Simulation summary

compound & space group & case & observed & method & calculated band gap [eV] \\
\hline
2H-MoTe2 & P63/mmc & -1% biaxial strain in the (0001) plane & unstrained MoTe2 (2H, P63/mmc): band gap = 1.0 eV & LDA (VWN) & 0.78 \\